composition, source, unit-cell volume [Å³]
"Mn3H8C6P2O10 (P21/c, 58 atoms per cell, 293 K, diffraction)", measured, 681
"ZnPH7C5NClO4 (P21/c, 80 atoms per cell, 298 K, diffraction)", measured, 900
"GdAg (Pm-3m, 2 atoms per cell, diffraction)", measured, 50
"CaCe2CF2 (R3, hexagonal axes, Z = 18, diffraction)", measured, 3700
"KPd2O3 (R-3m, hexagonal axes, Z = 6, powder X-ray diffraction)", measured, 600
"In2Co3S2 (R-3m, hexagonal axes, 21 atoms per cell, 298 K, neutron powder diffraction)", measured, 334
"Ce2Ni2Sn (orthorhombic W2CoB2-type, Immm, 10 atoms per cell, 300 K, powder X-ray diffraction)", measured, 215
"TiCu (γ, B11, P4/nmm, 4 atoms per cell)", measured, 57
"KP5Pb2O15 (Pc, 46 atoms per cell, 296 K, diffraction)", measured, 647
"ErBO3 (C2/c, 60 atoms per cell, 293 K, diffraction)", measured, 648
"BH4C3N2Cl3 (P-1, 26 atoms per cell, 173 K, diffraction)", measured, 349
"LaHg (B2 type, Pm-3m, 2 atoms per cell, X-ray diffraction)", measured, 56
"MnFeAs (P4/nmm, 6 atoms per cell, diffraction)", measured, 84
"C6H13ClNO (P-1, 44 atoms per cell, 173 K, diffraction)", measured, 373
"SnSb (cubic B1, Fm-3m, Z = 4)", measured, 232
"Pd5CdSe (P4/mmm, 7 atoms per cell, powder XRD)", measured, 112
"Mg5Rh2 (P63/mmc, Z = 4, diffraction)", measured, 506
"LaO (Fm-3m, Z = 4, powder)", measured, 136
"CdCr2Se4 (spinel, Fd-3m, 56 atoms per cell)", measured, 1240
"Mg2SiIr5B2 (P4/mbm, 20 atoms per cell, diffraction)", measured, 251
"Ba3TaFe3Si2O14 (P321, Z = 1, 295 K, X-ray powder diffraction)", measured, 329
"BaPtAs (SrSi2-type derivative, P213, Z = 4)", measured, 303
"KOsO3 (Pm-3m, 5 atoms per cell, 300 K, synchrotron single-crystal X-ray diffraction)", measured, 59
"C5H3OS (P21/c, 40 atoms per cell, 173 K, diffraction)", measured, 471